With r2SCAN + spin-orbit coupling, we obtain for W₃Cr₅ (Amm2, no. 38) a MAE/V of 0.68 MJ/m³ and a magneto-crystalline anisotropy energy E_MCA of 0.095 meV per magnetic atom.
Calculations on Sr₄MnSn₃O₁₂ (Im3̄m, no. 229) with r2SCAN + spin-orbit coupling yield a MAE/V of 0.0004 MJ/m³ and a magneto-crystalline anisotropy energy E_MCA of 0.0007 meV per magnetic atom.
With r2SCAN + spin-orbit coupling, we obtain for RaMnSbF (P4/nmm) a MAE/V of 0.65 MJ/m³ and a magneto-crystalline anisotropy energy E_MCA of 0.42 meV per magnetic atom.
Calculations on D019 Fe₃Sn (P6₃/mmc, no. 194) with r2SCAN + spin-orbit coupling yield a MAE/V of 1.15 MJ/m³, a magneto-crystalline anisotropy energy E_MCA of 0.14 meV per magnetic atom, an anisotropy field of 1.8 T, a magnetic hardness parameter of 0.73, an upper bound on (BH)_max of 539 kJ/m³ and a μ₀M_spin of 1.65 T. Measurements on Fe3Sn (P63/mmc) find a magnetic anisotropy constant of -1.23 MJ/m³ (at 2 K, by magnetometry, on a single crystal) and a saturation magnetisation of 1.48 T (300 K).
With r2SCAN + spin-orbit coupling, we obtain for CaMg₂Co₉ (R3̄m, no. 166) a MAE/V of 2.54 MJ/m³, a magneto-crystalline anisotropy energy E_MCA of 0.29 meV per magnetic atom, an anisotropy field of 6.0 T, a magnetic hardness parameter of 1.68, an upper bound on (BH)_max of 225 kJ/m³ and a μ₀M_spin of 1.06 T.
Calculations on MnTaO₃F (P1̄, no. 2) with r2SCAN + spin-orbit coupling yield a MAE/V of 0.25 MJ/m³ and a magneto-crystalline anisotropy energy E_MCA of 0.12 meV per magnetic atom.
Calculations on CaMn(PO₄)₂ (C2/m, no. 12) with r2SCAN + spin-orbit coupling yield a MAE/V of 0.052 MJ/m³ and a magneto-crystalline anisotropy energy E_MCA of 0.045 meV per magnetic atom.
Calculations on Ti₄CrSb₂ (I4/mcm, no. 140) with r2SCAN + spin-orbit coupling yield a MAE/V of 0.024 MJ/m³.
Calculations on La₃MnIn₃Ge₂ (P6̄2m, no. 189) with r2SCAN + spin-orbit coupling yield a MAE/V of 0.34 MJ/m³ and a magneto-crystalline anisotropy energy E_MCA of 0.49 meV per magnetic atom.
Calculations on Co₂WAl (P4/mmm, no. 123) with r2SCAN + spin-orbit coupling yield a MAE/V of 1.16 MJ/m³ and a magneto-crystalline anisotropy energy E_MCA of 0.18 meV per magnetic atom.
With r2SCAN + spin-orbit coupling, we obtain for Ni₂Ir (P3̄m1, no. 164) a MAE/V of 11.1 MJ/m³, a magneto-crystalline anisotropy energy E_MCA of 0.85 meV per magnetic atom, an anisotropy field of 42 T, a magnetic hardness parameter of 5.57, an upper bound on (BH)_max of 90 kJ/m³ and a μ₀M_spin of 0.67 T.
With r2SCAN + spin-orbit coupling, we obtain for TiCu₉In₂ (R3̄m, no. 166) a MAE/V of 0.013 MJ/m³ and a magneto-crystalline anisotropy energy E_MCA of 0.014 meV per magnetic atom.
With r2SCAN + spin-orbit coupling, we obtain for ScCr2B6 (P6/mmm) a MAE/V of -0.39 MJ/m³, a magneto-crystalline anisotropy energy E_MCA of -0.093 meV per magnetic atom and a μ₀M_spin of 0.52 T.
Calculations on V₆CrFe (C2/m, no. 12) with r2SCAN + spin-orbit coupling yield a MAE/V of 0.21 MJ/m³ and a magneto-crystalline anisotropy energy E_MCA of 0.022 meV per magnetic atom.
With r2SCAN + spin-orbit coupling, we obtain for BaCuCrTe₃ (Cmcm, no. 63) a MAE/V of 0.21 MJ/m³, a magneto-crystalline anisotropy energy E_MCA of 0.21 meV per magnetic atom, an anisotropy field of 2.4 T, a magnetic hardness parameter of 2.36, an upper bound on (BH)_max of 9 kJ/m³ and a μ₀M_spin of 0.22 T.
With r2SCAN + spin-orbit coupling, we obtain for CaMn₂O₄ (Fddd, no. 70) a MAE/V of 2.34 MJ/m³ and a magneto-crystalline anisotropy energy E_MCA of 0.60 meV per magnetic atom.
With r2SCAN + spin-orbit coupling, we obtain for Zr2FeIr9 (P4/mmm) a MAE/V of -3.25 MJ/m³, a magneto-crystalline anisotropy energy E_MCA of -3.6 meV per magnetic atom and a μ₀M_spin of 0.20 T.
With r2SCAN + spin-orbit coupling, we obtain for Ni₈Sn (I4/mmm, no. 139) a MAE/V of -0.46 MJ/m³, a magneto-crystalline anisotropy energy E_MCA of -0.037 meV per magnetic atom and a μ₀M_spin of 0.50 T.
Calculations on Be4MnSe5 (I-4) with r2SCAN + spin-orbit coupling yield a MAE/V of 0.0031 MJ/m³ and a magneto-crystalline anisotropy energy E_MCA of 0.0036 meV per magnetic atom.
Calculations on HfCoRhIn (F-43m) with r2SCAN + spin-orbit coupling yield a MAE/V of -0.26 MJ/m³ and a magneto-crystalline anisotropy energy E_MCA of -0.10 meV per magnetic atom.
With r2SCAN + spin-orbit coupling, we obtain for VFe₆Pd₁₂ (R3̄, no. 148) a MAE/V of -0.29 MJ/m³, a magneto-crystalline anisotropy energy E_MCA of -0.070 meV per magnetic atom and a μ₀M_spin of 0.89 T.
With r2SCAN + spin-orbit coupling, we obtain for MgCrRh₄In₂ (P4/mmm, no. 123) a MAE/V of 0.45 MJ/m³ and a magneto-crystalline anisotropy energy E_MCA of 0.34 meV per magnetic atom.
With r2SCAN + spin-orbit coupling, we obtain for Ni₅RuRh₆ (Cmmm, no. 65) a MAE/V of 0.92 MJ/m³, a magneto-crystalline anisotropy energy E_MCA of 0.072 meV per magnetic atom, an anisotropy field of 3.7 T, a magnetic hardness parameter of 1.72, an upper bound on (BH)_max of 77 kJ/m³ and a μ₀M_spin of 0.62 T.
With r2SCAN + spin-orbit coupling, we obtain for FePdAu (C2/m, no. 12) a MAE/V of 0.51 MJ/m³, an anisotropy field of 1.4 T, a magnetic hardness parameter of 0.87, an upper bound on (BH)_max of 168 kJ/m³ and a μ₀M_spin of 0.92 T.
With r2SCAN + spin-orbit coupling, we obtain for SrLaY₂Fe (P4/mmm, no. 123) a MAE/V of -0.17 MJ/m³ and a magneto-crystalline anisotropy energy E_MCA of -0.18 meV per magnetic atom.
Calculations on MnGe₂Cl₆ (C2/m, no. 12) with r2SCAN + spin-orbit coupling yield a MAE/V of 0.021 MJ/m³ and a magneto-crystalline anisotropy energy E_MCA of 0.028 meV per magnetic atom.
Calculations on Mn₂Co₅SnB₂ (P4/mbm, no. 127) with r2SCAN + spin-orbit coupling yield a MAE/V of 1.09 MJ/m³, an anisotropy field of 2.5 T, a magnetic hardness parameter of 1.07, an upper bound on (BH)_max of 239 kJ/m³ and a μ₀M_spin of 1.10 T.
Calculations on HfTi₂MnCo₈ (R3m, no. 160) with r2SCAN + spin-orbit coupling yield a MAE/V of 0.47 MJ/m³, a magneto-crystalline anisotropy energy E_MCA of 0.049 meV per magnetic atom, an anisotropy field of 1.2 T, a magnetic hardness parameter of 0.75, an upper bound on (BH)_max of 204 kJ/m³ and a μ₀M_spin of 1.01 T.
Calculations on Ac2ZnCoO6 (Fm-3m) with r2SCAN + spin-orbit coupling yield a MAE/V of 0.21 MJ/m³ and a magneto-crystalline anisotropy energy E_MCA of 0.16 meV per magnetic atom.
Calculations on Ac2MnSnS6 (P21/c) with r2SCAN + spin-orbit coupling yield a MAE/V of 0.040 MJ/m³ and a magneto-crystalline anisotropy energy E_MCA of 0.059 meV per magnetic atom.
With r2SCAN + spin-orbit coupling, we obtain for Nb₃V₄Sn₂ (P3̄m1, no. 164) a MAE/V of -0.43 MJ/m³ and a magneto-crystalline anisotropy energy E_MCA of -0.10 meV per magnetic atom.
With r2SCAN + spin-orbit coupling, we obtain for NiMnSe₄ (P2/m, no. 10) a MAE/V of 0.11 MJ/m³.